Simulation summary

- InAl$_{2}$N$_{3}$ in Cmc2$_{1}$: DFT (r2SCAN) calculated smallest direct gap 2.780 eV
- Gd$_{3}$OSF$_{5}$ in Pm: DFT (r2SCAN) energy above hull 1 meV/atom, cohesive energy 6.22 eV/atom, density 7.01 g/cm³
- potassium hexafluoroplatinate(V) (KPtF$_{6}$) in R-3, (11-20)-oriented surface, 7.4 Å film: DFT (r2SCAN) density of states within about 0.2 eV of the Fermi level 1.502 states/eV per atom
- Sr3As4 in Fdd2, at 600 K: r2SCAN+rVV10 lattice thermal conductivity within one 100 nm grain (a) 0.86 W/(m K), lattice thermal conductivity within one 100 nm grain (b) 0.79 W/(m K), lattice thermal conductivity within one 100 nm grain (c) 0.80 W/(m K)
- YAlO3 in R-3c, electrons: r2SCAN with spin–orbit coupling Seebeck coefficient at 600 K (doping 1e+18 per cm³) -702 μV/K, Seebeck coefficient at 600 K (doping 1e+19 per cm³) -504 μV/K, Seebeck coefficient at 600 K (doping 1e+20 per cm³) -307 μV/K, Seebeck coefficient at 600 K (doping 1e+21 per cm³) -128 μV/K
- LiLaPt$_{2}$Al$_{2}$ in P-3m1: DFT (PBEsol) density of states within about 0.2 eV of the Fermi level 0.631 states/eV per atom
- CaZn in P4/mmm: vdW-DF3-opt2 density of states within about 0.4 eV of the Fermi level 0.701 states/eV per atom
- SrLaAgTe$_{2}$S in Cmcm: r2SCAN+rVV10 bulk modulus 47 GPa
- CdAlSbSe in Pmn2$_{1}$: hybrid DFT (HSE06) calculated least direct gap 1.43 eV, calculated band gap with spin-orbit coupling 1.33 eV
- CeGa$_{3}$(BO$_{3}$)$_{4}$ in R32: r2SCAN+U shifted to the HSE06 gap onset of direct absorption at 1 per μm 6.04 eV, calculated onset above band gap 1.46 eV, onset of direct absorption at 10 per μm 8.39 eV, direct absorption at 589 nm 0.00 per μm, efficiency of an ideal solar cell 0.5 μm thick by direct absorption 0.0 %
- Ba$_{3}$(PSe$_{4}$)(PO$_{4}$) in P-1: DFT (r2SCAN) highest polar longitudinal frequency 1083 cm-1
- Li$_{3}$Nb$_{2}$O$_{6}$ in R32, double counting: following, bands: r2scan, kelvin: 600: r2SCAN+DMFT at 600 K magnetic ions' share of the states at the poorer edge of the gap by DMFT, taken as 0 if there is no gap or a wide band sets it 0.00 %
- tantalum diselenide (TaSe$_{2}$) in R3m: r2SCAN+rVV10 calculated layer band gap 0.31 eV, calculated layer least direct gap 0.38 eV, calculated layer band gap with spin-orbit coupling 0.16 eV
- disilicon dinitride oxide (Si$_{2}$N$_{2}$O) in Cmc2$_{1}$, Al$_{Si}$–V$_{N}$ pair: DFT (r2SCAN) (remark: Al_Si–v_N can rearrange into a lower defect; v_N can rearrange into a lower defect) binding energy (positive if they attract) (Al_Si(-1) + v_N(+1) → Al_Si–v_N(0)) 1.65 eV, binding energy (positive if they attract) (Al_Si(-1) + v_N(-1) → Al_Si–v_N(-2)) -0.62 eV
- RuGa3 in P42/mnm, holes: r2SCAN with spin–orbit coupling (remark: The undoped crystal's own electrons and holes change the coefficient by 10 μV/K or more up to 10¹⁸ per cm³ at 600 K and up to 10¹⁹ at 900 K, and the second set's often at heavier doping and lower temperature too. Those values hang on the gap, and on giving electrons and holes the same relaxation time. HSE06 gives these bands a gap of 0.80 eV) Seebeck coefficient at 600 K (doping 1e+18 per cm³) 509 μV/K, Seebeck coefficient at 600 K (doping 1e+19 per cm³) 386 μV/K, Seebeck coefficient at 600 K (doping 1e+20 per cm³) 202 μV/K, Seebeck coefficient at 600 K (doping 1e+21 per cm³) 92 μV/K
- cesium hexachloroantimonate(V) (CsSbCl$_{6}$) in C2/c: r2SCAN+rVV10 electrons per atom (filled shells, Cs 5p) 6.0, band centre from the valence band top (filled shells, Cs 5p) -5.65 eV, electrons per atom (filled shells, Sb 5s) 1.3, band centre from the valence band top (filled shells, Sb 5s) -9.99 eV, electrons per atom (filled shells, Sb 5p) 2.2, electrons per atom (filled shells, Cl 3p) 5.4
- CaAgTi(PO$_{4}$)$_{3}$ in R3c: DFT (r2SCAN) hole mass (in the ab plane) 1.2 m_e, hole mass (along c) 1.1 m_e
- Na$_{2}$InAlF$_{6}$ in R3: DFT (r2SCAN) mean Bader charge (Na) 0.90 e, mean Bader charge (In) 0.93 e, mean Bader charge (Al) 2.63 e, mean Bader charge (F) -0.89 e
- TaIrSi in Pnma: DFT (r2SCAN) volume 15 Å³/atom; vs experimental value: volume 14.64 Å³/atom (diffraction)
- Sc$_{2}$MnZn$_{16}$ in R3m: DFT (r2SCAN) calculated band gap 0.0 eV
- LuICl$_{2}$ in C2/m: r2SCAN+rVV10 formation energy -2.3 eV/atom
- sodalite-type Mg$_{4}$P$_{6}$N$_{12}$S, conduction electrons: HSE06 with spin–orbit coupling highest power factor over relaxation time (with a coefficient of at least 100 microvolt per K, 900 K) 13 ×10¹⁰ W/(m K² s)
- As2Se2S in C2/m, electrons: r2SCAN with spin–orbit coupling (remark: The undoped crystal's own electrons and holes change the coefficient by 10 μV/K or more up to 10¹⁸ per cm³ at 900 K, and the second set's often at heavier doping and lower temperature too. Those values hang on the gap, and on giving electrons and holes the same relaxation time. r2SCAN usually makes a gap too narrow. HSE06 gives these bands a gap of 1.18 eV) highest power factor over relaxation time (with a coefficient of at least 100 microvolt per K, 300 K) 6.5 ×10¹⁰ W/(m K² s)
- LiMgGa$_{2}$AlTe$_{4}$ in P2$_{1}$/c: r2SCAN+rVV10 formation energy -0.6 eV/atom